KZnP in P63/mmc by DD-RSH-CAM with spin-orbit coupling -> calculated band-gap energy 1.94 eV
CrTiO4 in Pmn21 by r2SCAN+U -> calculated band-gap energy 0.00 eV
Ba2Pt2H in Pmmn by r2SCAN meta-GGA -> calculated band-gap energy 0.00 eV
MgSn2WO6 in R3m by HSE06 hybrid DFT -> calculated band-gap energy 2.82 eV
Ag4MoO5 in I-4 by r2SCAN meta-GGA -> calculated band-gap energy 0.67 eV
Li2TiBr6 in P-31m by r2SCAN+rVV10 -> calculated band-gap energy 1.74 eV
SrAs2O6 in P-31m by HSE06@PBE -> calculated band-gap energy 5.30 eV
AlBP2 in P3m1, +1.5% axial strain in the [1-100] direction by r2SCAN meta-GGA -> calculated band-gap energy 0.70 eV
LiBr in F-43m, start: r²SCAN by GW (G0W0 from r2SCAN) -> calculated band-gap energy 7.99 eV; vs experiment: LiBr (NaCl structure, Fm-3m): band gap = 7.95 eV
Cs2PdPt2Se4 in Fmmm by HSE06 hybrid DFT -> calculated band-gap energy 1.60 eV
calcium peroxide (CaO2) in Pa-3 by r2SCAN+rVV10 -> calculated band-gap energy 4.07 eV
lithium tetrachlorozincate (Li2ZnCl4) in I-42m by evGW0 -> calculated band-gap energy 8.29 eV
AuAcO2 in R-3m by HSE06 hybrid DFT -> calculated band-gap energy 3.55 eV
antifluorite lithium selenide by HSE06@PBE -> calculated band-gap energy 3.77 eV
K2MgH4 in I4/mmm by DD-r2SCANH -> calculated band-gap energy 6.10 eV
cuprite copper(I) oxide, +0.5% biaxial strain parallel to (001) by HSEsol -> calculated band-gap energy 2.05 eV; vs experiment: unstrained Cu2O (Pn-3m): band gap = 2.2 eV (direct)
Ta2NSe2 in P-3m1 by r2SCAN+rVV10 -> calculated band-gap energy 0.00 eV
zinc blende silicon carbide by DFT (PBE) -> calculated band-gap energy 1.37 eV; vs experiment: band gap = 2.2 eV (3C, bulk)
HfSiC2 in P3m1, -1.6% biaxial strain in the (0001) plane by TASK -> calculated band-gap energy 1.51 eV
WZrSe2Te2 in P3m1 by HSE06 hybrid DFT -> calculated band-gap energy 0.00 eV
KClO3 in Pnma by r2SCAN meta-GGA -> calculated band-gap energy 6.09 eV; vs experiment: KClO3 (P21/m): band gap = 8.0 eV (reflection and photoemission yield spectra)
GaAl6As5Sb2 in R3m, -0.8% biaxial strain parallel to (0001) by DFT (PBEsol) (remark: doubtful: the gap is so narrow that the bands may be crossed or inverted) -> calculated band-gap energy 0.14 eV
rock-salt CaS in Fm-3m by HSE06@PBE -> calculated band-gap energy 3.50 eV; vs experiment: band gap = 4.5 eV
NaTl2CuCl5 in C2/c by r2SCAN meta-GGA -> calculated band-gap energy 0.86 eV